Calculated properties

| crystal | space group | case | theory | atomic volume [Å3/atom] | expt. |
|---|---|---|---|---|---|
| Lu<sub>2</sub>Zr<sub>3</sub>O<sub>9</sub> | P1 | - | r2SCAN meta-GGA | 12 | - |
| RhIn<sub>3</sub> | P4<sub>2</sub>/mnm | - | r2SCAN meta-GGA | 22 | - |
| body-centered cubic Nb | - | under biaxial strain of -1.5% in the (001) plane | GFN1-xTB (tight binding) | 19 | unstrained Nb (Im-3m): volume = 18.56 Å³/atom (diffraction) |
| tetragonal rutile SnO<sub>2</sub> | - | under biaxial strain of -1.5% in the (001) plane | DFT (PBEsol) | 12 | unstrained SnO2 (P42/mnm): volume = 11.92 Å³/atom (diffraction) |
| Li<sub>3</sub>Pb<sub>2</sub> | P4/mmm | - | r2SCAN meta-GGA | 22 | - |
| ScNiSn | Pnma | - | r2SCAN meta-GGA | 18 | volume = 18.03 Å³/atom (diffraction) |
| ThSb<sub>2</sub> | P4/nmm | - | DFT (PBE) | 30 | volume = 28.97 Å³/atom (diffraction) |
| Ru<sub>2</sub>RhNi | P3m1 | - | MACE-MPA-0 (machine-learned potential) | 13 | - |
| Li<sub>2</sub>CuAg<sub>2</sub>Al | I4/mmm | - | r2SCAN meta-GGA | 14 | - |
| LiPbBr<sub>3</sub> | R3c | - | r2SCAN meta-GGA | 30 | - |
| B27-TiB | - | - | SevenNet-0 (machine-learned potential) | 11 | volume = 10.67 Å³/atom (diffraction) |
| UB | C2/m | - | DFT (PBE) | 13 | - |